1. CdZnO2 [R3m, no. 160], +2% biaxial strain in the (0001) plane: DFT (PBEsol) (remark: doubtful: the gap is so narrow that the bands may be crossed or inverted) theoretical VBM–CBM gap 0.02 eV
2. pyrite-type PtBi2 [Pa-3]: HSE06 hybrid DFT theoretical VBM–CBM gap 0.00 eV; vs expt.: band gap 0 eV (a metal, no gap)
3. RbAuH2 [I4/mcm, no. 140]: r2SCAN meta-GGA theoretical VBM–CBM gap 1.78 eV
4. rhombohedral BiFeO3 [R3c, no. 161]: r²SCAN+U theoretical VBM–CBM gap 2.58 eV